composition & method & Néel temperature [K] \\
\hline
Y3MnAu5 (R-3, by magnetic susceptibility, on a polycrystal) & experiment & 75 \\
Eu3In2P4 (Pnnm, by heat capacity, on a single crystal) & experiment & 14 \\